Calculated properties

compound & space group & system & functional & remark & result & expt. \\
\hline
EuGe3Pt & #107 & - & PBE & - & crystallographic density Dx 9.11 g cm⁻³; energy relative to the most stable decomposition products -18 meV/atom; cohesion energy 4.40 eV atom⁻¹; electronic density of states at the Fermi level N(EF) 0.42 per eV per atom & - \\
F2Na3Sb & #164 & wavelength: 633, thickness: 10 & r²SCAN, from the optical spectrum & - & ωp,intra 5.20 eV & - \\
GdRhP & I41md & - & r2SCAN & - & crystallographic density Dx 8.56 g cm⁻³; energy relative to the most stable decomposition products -67 meV/atom; cohesion energy 5.64 eV atom⁻¹; electronic density of states at the Fermi level N(EF) 0.41 per eV per atom & - \\
γ-VH2 & Fm-3m & -1.5% biaxial strain in the (001) plane & r2SCAN & - & in-plane ρ0 × λ (⊥ c) 7.383 10⁻¹⁶ Ω m²; product of resistivity and electron mean free path along the c direction 6.410 10⁻¹⁶ Ω m²; strain energy per atom 3.010 meV/atom; average in-plane stress (σxx + σyy)/2 (tensile > 0) -5.313 GPa & - \\
hcp Ru & P63/mmc & at 3 GPa & EAM (force field) & - & lowest zone-center optical phonon frequency (negative if imaginary) 153.0 1/cm & - \\
Cl3H4KO2 & #10 & - & PET-MAD, harmonic, on a structure that the potential relaxed and DFT didn't & - & wavenumber of the lowest-lying q = 0 optical phonon computed with an ML potential (negative for an unstable mode) -76 1/cm; highest Γ-point phonon frequency without LO-TO splitting (machine-learning potential) 3772 1/cm; lowest vibrational wavenumber among modes that double the unit cell (machine-learned force field, negative when imaginary) -40 1/cm; imaginary soft-mode frequency from an ML potential (most negative value, 0 if none) -76 1/cm; maximum phonon frequency (machine-learning potential) 3785 1/cm & - \\
sulfur trioxide & #14 & - & r²SCAN+D4 & without LO-TO splitting & ω_max(Γ) 1527 1/cm & - \\
CsF4Lu & #164 & - & HSE06 & - & theoretical min. direct gap 8.82 eV; crystallographic density Dx 5.86 g cm⁻³; energy relative to the most stable decomposition products 75 meV/atom & - \\
H4NaPd2 & #88 & - & r2SCAN & - & atomic volume 10.3 Å³ per atom & - \\
Ac2LiRh3 & #166 & (01-12) surface & r2SCAN & - & specific surface energy 0.94 J m⁻² & - \\
tin(IV) fluoride & #160 & - & r2SCAN & - & net spin moment 0.00 μB/atom & - \\
sodium hexafluoroantimonate & #225 & - & PBE & - & atomic volume 19.9 Å³ per atom & volume 17.13 Å³/atom (diffraction) \\
wurtzite MgSe & P63mc & - & HSEsol & - & heat of formation -1.41 eV atom⁻¹ & MgSe (rocksalt, Fm-3m): formation enthalpy -272.3 kJ/mol, or -1.411 eV/atom (298 K) \\
ClF2GeTl & #11 & - & r²SCAN+rVV10 & - & heat of formation -1.80 eV atom⁻¹ & - \\
sphalerite-type cadmium selenide & - & +2.4% biaxial strain in the (111) plane & PBEsol+D3(BJ) & - & CBM effective mass 0.04 m_0 & CdSe (F-43m): electron mass 0.119 m_e (film, doped, 10.5 nm, 4.2 K, cyclotron resonance) \\
AgF8W & #129 & - & r²SCAN+U & - & heat of formation -2.31 eV atom⁻¹ & - \\
ordered Sn0.5Ge0.5 & #186 & +2.4% biaxial strain in the (11-20) plane & WC & - & theoretical band-gap energy 0.00 eV & - \\
HfWTi2O8 & Imm2 & -0.8% uniaxial strain along [010] & PBEsol & - & maximum site-projected spin moment 0.398 μ_B; strain energy per atom 0.891 meV/atom; σ_uniaxial (tensile > 0) -2.957 GPa & - \\
rhenium trioxide & #182 & - & PBE & - & modulus of rigidity 113 GPa; E-modulus 279 GPa & ReO3 (cubic, Pm-3m): shear modulus 125.76 GPa (293 K, Hill average from single-crystal elastic constants, resonance) \\
CuFe3O6 & #146 & compare: mixture & LDA & - & DFT-LDA atomic volume 8.46 Å³ per atom; LDA formation energy -1.377 eV atom⁻¹; largest atomic magnetic moment in the local density approximation 1.27 μ_B & - \\
LiMgFeF6 & P312 & - & r²SCAN+U & - & heat of formation -3.16 eV atom⁻¹ & - \\
Ba2O6Sr & #71 & - & r²SCAN+rVV10 & - & crystallographic density Dx 5.47 g cm⁻³; energy relative to the most stable decomposition products 10 meV/atom; cohesion energy 4.77 eV atom⁻¹ & - \\
Co3Li8S8 & #160 & - & r2SCAN & - & crystallographic density Dx 2.39 g cm⁻³; energy relative to the most stable decomposition products 154 meV/atom; cohesion energy 3.65 eV atom⁻¹; electronic density of states at the Fermi level N(EF) 0.35 per eV per atom & - \\
strontium nitride chloride & #166 & - & HSE06 & - & theoretical band-gap energy 2.88 eV & - \\